{"formula": "Bi6MoO12", "sg": "R-3", "xc": "HSE", "clamped-ion dielectric permittivity ε(∞)": 6.07, "refractive index (RI)": 2.46, "refractive index anisotropy (Δn)": 0.016, "below-bandgap Fresnel reflectance": 0.179, "high-frequency polarizability α∞ [Å³ per formula unit]": 43.9}
{"formula": "rosiaite-type strontium metaantimonate", "xc": "HSE", "clamped-ion dielectric permittivity ε(∞)": 3.14, "refractive index (RI)": 1.77, "refractive index anisotropy (Δn)": 0.164, "below-bandgap Fresnel reflectance": 0.078, "high-frequency polarizability α∞ [Å³ per formula unit]": 13.0}
{"formula": "Ca2CoHfO6", "sg": "P2_1/c", "xc": "HSE", "clamped-ion dielectric permittivity ε(∞)": 5.58, "refractive index (RI)": 2.36, "refractive index anisotropy (Δn)": 0.032, "below-bandgap Fresnel reflectance": 0.164, "high-frequency polarizability α∞ [Å³ per formula unit]": 16.3}
{"formula": "ZnRhF6", "sg": "R-3", "xc": "HSE", "clamped-ion dielectric permittivity ε(∞)": 2.86, "refractive index (RI)": 1.69, "refractive index anisotropy (Δn)": 0.035, "below-bandgap Fresnel reflectance": 0.066, "high-frequency polarizability α∞ [Å³ per formula unit]": 8.94}
{"formula": "DyCrTeO6", "sg": "P-31c", "xc": "r2SCAN+U and HSE06", "clamped-ion dielectric permittivity ε(∞)": 3.81, "lattice contribution to the permittivity ε_latt": 8.19, "refractive index (RI)": 1.95, "refractive index anisotropy (Δn)": 0.152, "below-bandgap Fresnel reflectance": 0.104, "high-frequency polarizability α∞ [Å³ per formula unit]": 12.7}
{"formula": "K-struvite (KMgPO4·6H2O)", "xc": "r2SCAN and r2SCAN+rVV10", "remark": "has imaginary modes", "clamped-ion dielectric permittivity ε(∞)": 2.23, "refractive index (RI)": 1.49, "refractive index anisotropy (Δn)": 0.006, "below-bandgap Fresnel reflectance": 0.039, "high-frequency polarizability α∞ [Å³ per formula unit]": 15.9, "maximum polar-mode LO frequency ωLO [cm⁻¹]": 3527}
{"formula": "Sr3Al2As4", "sg": "C2/c", "xc": "r2SCAN and r2SCAN+rVV10", "clamped-ion dielectric permittivity ε(∞)": 8.02, "lattice contribution to the permittivity ε_latt": 7.09, "refractive index (RI)": 2.83, "refractive index anisotropy (Δn)": 0.142, "below-bandgap Fresnel reflectance": 0.228, "high-frequency polarizability α∞ [Å³ per formula unit]": 40.1}
{"formula": "La2CuS4", "sg": "P21/c", "xc": "HSE", "clamped-ion dielectric permittivity ε(∞)": 6.92, "refractive index (RI)": 2.63, "refractive index anisotropy (Δn)": 0.054, "below-bandgap Fresnel reflectance": 0.202, "high-frequency polarizability α∞ [Å³ per formula unit]": 24.6}
{"formula": "Sr2InAlO5", "sg": "Cmc21", "xc": "r²SCAN", "clamped-ion dielectric permittivity ε(∞)": 3.54, "lattice contribution to the permittivity ε_latt": 7.70, "refractive index (RI)": 1.88, "refractive index anisotropy (Δn)": 0.064, "below-bandgap Fresnel reflectance": 0.094, "high-frequency polarizability α∞ [Å³ per formula unit]": 13.6}
{"formula": "Zn3BeO4", "sg": "Pmn21", "xc": "r²SCAN", "clamped-ion dielectric permittivity ε(∞)": 3.83, "lattice contribution to the permittivity ε_latt": 4.78, "refractive index (RI)": 1.96, "refractive index anisotropy (Δn)": 0.021, "below-bandgap Fresnel reflectance": 0.105, "high-frequency polarizability α∞ [Å³ per formula unit]": 9.57}
{"formula": "bismuth orthovanadate", "sg": "C2", "xc": "r²SCAN", "clamped-ion dielectric permittivity ε(∞)": 4.53, "lattice contribution to the permittivity ε_latt": 12.7, "refractive index (RI)": 2.13, "refractive index anisotropy (Δn)": 0.287, "below-bandgap Fresnel reflectance": 0.130, "high-frequency polarizability α∞ [Å³ per formula unit]": 12.0, "observed": "BiVO4 (phase not stated): refractive index = 2.45 (at 670 nm, mean index)"}
{"formula": "LiCaCoF6", "sg": "C2/c", "xc": "r2SCAN+U and HSE06", "remark": "has imaginary modes", "clamped-ion dielectric permittivity ε(∞)": 2.26, "refractive index (RI)": 1.50, "refractive index anisotropy (Δn)": 0.022, "below-bandgap Fresnel reflectance": 0.041, "high-frequency polarizability α∞ [Å³ per formula unit]": 7.74, "maximum polar-mode LO frequency ωLO [cm⁻¹]": 615}
{"formula": "K3La(PO4)2", "sg": "P2_1/m", "xc": "HSE", "clamped-ion dielectric permittivity ε(∞)": 2.66, "refractive index (RI)": 1.63, "refractive index anisotropy (Δn)": 0.040, "below-bandgap Fresnel reflectance": 0.057, "high-frequency polarizability α∞ [Å³ per formula unit]": 17.4}
{"formula": "MnTi2O5", "sg": "Cmcm", "xc": "HSE", "clamped-ion dielectric permittivity ε(∞)": 4.81, "refractive index (RI)": 2.19, "refractive index anisotropy (Δn)": 0.114, "below-bandgap Fresnel reflectance": 0.140, "high-frequency polarizability α∞ [Å³ per formula unit]": 12.7}
{"formula": "barium zincate", "sg": "P3_121", "xc": "r²SCAN", "clamped-ion dielectric permittivity ε(∞)": 3.87, "frequency of the softest optical mode at the Brillouin-zone center [cm⁻¹]": 76, "wavenumber of the highest vibrational mode at the Brillouin zone center with TO–LO splitting [cm⁻¹]": 629}
{"formula": "molybdenum(IV) sulfide", "sg": "P6_3/mmc", "xc": "HSE", "clamped-ion dielectric permittivity ε(∞)": 10.0, "refractive index (RI)": 3.17, "refractive index anisotropy (Δn)": 1.619, "below-bandgap Fresnel reflectance": 0.270, "high-frequency polarizability α∞ [Å³ per formula unit]": 10.6, "observed": "electronic permittivity = 6.25 (2H, along c, infrared reflectivity), refractive index = 4.7 (hexagonal, at 589 nm, single value for anisotropic crystal), size of the birefringence = 1.34 (layered, uniaxial, at 1550 nm, optically negative, spectroscopic ellipsometry)"}